Ge5Si9 [C2, monoclinic], +1.6% biaxial strain in the (001) plane, other dimensions held
functional: PBE
harmonic mean of the directional hole effective masses: 0.159 m_e
average in-plane stress (tensile positive): 2.892 GPa

cristobalite-type boron arsenate
functional: vdW-DF-cx
remark: doubtful
harmonic mean of the directional hole effective masses: 3.930 m_e

SrC4O4 [P4/m]
functional: r2SCAN
optical dielectric constant: 3.05

RbBe2(BO3)F2 (rubidium beryllium fluoroborate) [R32, rhombohedral]
functional: r2SCAN
magnetic moment per atom: 0.00 μ_B/atom

Li3AgS2 [P42/mcm]
functional: HSE06
calculated minimum direct energy gap: 3.77 eV

Cu2HfTe4Zn [P-42m, tetragonal]
functional: HSE06
calculated band-gap energy: 2.17 eV

merwinite (tricalcium magnesium disilicate)
functional: a learned potential, quasi-harmonic to first order, on a structure that the potential relaxed and DFT didn't
αL (directional avg., 300 K, ML potential): 8.2 ppm/K
average coefficient of linear thermal expansion between 300 and 1000 K from a machine-learned interatomic potential: 9.7 ppm/K
mean Grüneisen constant at 300 K using a machine-learned force field: 1.00
constant-volume temperature derivative of pressure at 300 K from a machine-learned force field: 2.51 MPa/K
observed: linear thermal expansion coefficient = 13.4 10⁻⁶/K (merwinite, 273 to 1473 K)

ordered Ge0.125Si0.875 [R3m, rhombohedral]
functional: PET-OMAD-S (machine-learned potential)
volume: 20.3 Å³/atom

GaAlAs2 [Pmc21], (010) surface, 20.8 Å film
functional: PBEsol
average nearest-neighbor distance: 2.444 Å
z_max − z_min of the slab's atomic positions: 19.05 Å
minimum nearest-neighbour distance: 2.375 Å

InLiMgNi [F-43m, cubic]
functional: r2SCAN
lowest principal value of ρe-ph at 300 K from the r2SCAN functional: 5.65 uOhm cm
ρ_max/ρ_min over crystal directions in r2SCAN: 1
phonon-limited resistivity at 77 K from the Ziman formula (r2SCAN): 0.85 uOhm cm
temperature coefficient of resistivity (TCR) due to electron-phonon scattering at 300 K, calculated with r2SCAN: 0.372 % per K
τ_Drude (300 K, r2SCAN): 18.4 fs
plasma energy ħω_p (r2SCAN): 6.86 eV

TiW3Al2C2 [P3m1]
functional: r2SCAN
lowest zone-centre optic mode frequency (negative when imaginary): 65.66 cm⁻¹

Li2Mg2GeO5 [Cmc21]
functional: HSE06
calculated band-gap energy: 4.24 eV

AlB2-type scandium diboride [P6/mmm, hexagonal]
functional: PBEsol
phonon-limited basal-plane resistivity at 300 K: 7.457 uOhm cm
phonon contribution to the c-axis resistivity at 300 K: 8.667 uOhm cm
electron-phonon coupling constant λ: 0.303
mean free path of electrons at 300 K: 13.82 nm
observed: resistivity = 55 μΩ cm (293 K, approximate, read from a figure), resistivity = 15 μΩ cm (295 K)

F4Li11O9Ta3 [Cm, monoclinic]
functional: HSE06
calculated minimum direct energy gap: 2.72 eV

IrLi3Pd2 [P-6m2, hexagonal]
functional: PBEsol
room-temperature resistivity: 5.3 uOhm cm

Au2BiNa [Fm-3m, cubic]
functional: r2SCAN
crystal density: 12.00 g/cm3
E_hull (compound itself excluded from the hull): 129 meV/atom
cohesion energy: 2.71 eV per atom
DOS at EF: 0.32 per eV per atom